Task: estimate the BEEF-vdW result for NbRuCo2 (space group P4/mmm) (remark: without LO-TO splitting).
Answer: maximum zone-center phonon frequency (no LO-TO splitting) 231 cm-1

Q: What does PET-OMat-S (machine-learned potential) give for SnGe5C2 (space group No. 35) (at a pressure of 2 GPa) (remark: without LO-TO splitting)?
A: The maximum zone-center phonon frequency (no LO-TO splitting) is 524 cm-1.

Q: What does r²SCAN+rVV10 give for AgLaSeS (space group No. 166) (remark: without LO-TO splitting)?
A: The maximum zone-center phonon frequency (no LO-TO splitting) is 274 cm-1.

Q: What does r²SCAN give for GaCd2LiS4 (space group No. 121) (ε_biax = -1.5% in the (001) plane) (remark: without LO-TO splitting)?
A: The maximum zone-center phonon frequency (no LO-TO splitting) is 351 cm-1.

Q: What does r²SCAN give for Ir4Cu3Ge2 (space group No. 164) (remark: without LO-TO splitting)?
A: The maximum zone-center phonon frequency (no LO-TO splitting) is 250 cm-1.

Q: What does GGA-PBEsol give for Yb2NiPdSb2 (space group P-4m2) (remark: without LO-TO splitting)?
A: The maximum zone-center phonon frequency (no LO-TO splitting) is 158 cm-1.

As measured, EuTe (Fm-3m) has a highest zone-centre phonon of 110 cm⁻¹ (at 5 K, by far-infrared transmission, on a film).
Q: What does AM05 give for rocksalt EuTe (remark: without LO-TO splitting)?
A: The maximum zone-center phonon frequency (no LO-TO splitting) is 120 cm-1.

Q: What does r²SCAN+U give for Mg2NiO4 (space group Imma) (remark: without LO-TO splitting)?
A: The maximum zone-center phonon frequency (no LO-TO splitting) is 709 cm-1.

Task: estimate the PET-MAD-S 1.6 (machine-learned potential) result for SnRb2H5F (space group No. 107) (remark: without LO-TO splitting).
Answer: maximum zone-center phonon frequency (no LO-TO splitting) 1612 cm-1

Task: estimate the r²SCAN result for RbPtO6I (space group P312) (remark: without LO-TO splitting).
Answer: maximum zone-center phonon frequency (no LO-TO splitting) 666 cm-1

Task: estimate the HSE06 result for CdZn2STe2 (space group I-4m2) (+3% uniaxial strain along [001]) (remark: without LO-TO splitting).
Answer: maximum zone-center phonon frequency (no LO-TO splitting) 257 cm-1

Q: What does HSE06 give for W3FeV4 (space group No. 229) (+3.6% [110]/[001] shear strain) (remark: without LO-TO splitting)?
A: The maximum zone-center phonon frequency (no LO-TO splitting) is 335 cm-1.

Q: What does GGA-PBEsol give for RhAuMnHf (space group No. 216) (remark: without LO-TO splitting)?
A: The maximum zone-center phonon frequency (no LO-TO splitting) is 179 cm-1.

Q: What does rVV10 give for Sc4Te3 (space group No. 166) (in the Sc4Se3 lattice) (remark: without LO-TO splitting)?
A: The maximum zone-center phonon frequency (no LO-TO splitting) is 308 cm-1.

Task: estimate the r²SCAN result for ScCuF5 (space group No. 15) (remark: without LO-TO splitting).
Answer: maximum zone-center phonon frequency (no LO-TO splitting) 599 cm-1

Q: What does r²SCAN give for cubic double perovskite MgSr2TeO6 (remark: has imaginary modes; without LO-TO splitting)?
A: The maximum zone-center phonon frequency (no LO-TO splitting) is 797 cm-1.

Task: estimate the r²SCAN+U result for Ba2FeSbO6 (space group Fm-3m) (remark: without LO-TO splitting).
Answer: maximum zone-center phonon frequency (no LO-TO splitting) 708 cm-1

Q: What does r²SCAN+D3(BJ) give for PSF3 (space group Pmn21) (at 1 GPa) (remark: without LO-TO splitting)?
A: The maximum zone-center phonon frequency (no LO-TO splitting) is 955 cm-1.

Q: What does r²SCAN+U give for BaCrP2O8 (space group No. 12) (remark: without LO-TO splitting)?
A: The maximum zone-center phonon frequency (no LO-TO splitting) is 1154 cm-1.

Q: What does optB88-vdW give for TaRbSBr4 (space group No. 5) (remark: without LO-TO splitting)?
A: The maximum zone-center phonon frequency (no LO-TO splitting) is 489 cm-1.

Task: estimate the LDA result for Tl3H2Br (space group No. 71) (at a pressure of 1.5 GPa) (remark: without LO-TO splitting).
Answer: maximum zone-center phonon frequency (no LO-TO splitting) 853 cm-1

Task: estimate the GGA-PBEsol result for ZnCdNa2F6 (space group No. 225) (remark: without LO-TO splitting).
Answer: maximum zone-center phonon frequency (no LO-TO splitting) 545 cm-1

Task: estimate the PBE0-1/3 result for Zn4MgSTe4 (space group No. 82) (remark: without LO-TO splitting).
Answer: maximum zone-center phonon frequency (no LO-TO splitting) 281 cm-1

Q: What does r²SCAN give for Be2Zn4Se4STe (space group P1) (remark: without LO-TO splitting)?
A: The maximum zone-center phonon frequency (no LO-TO splitting) is 469 cm-1.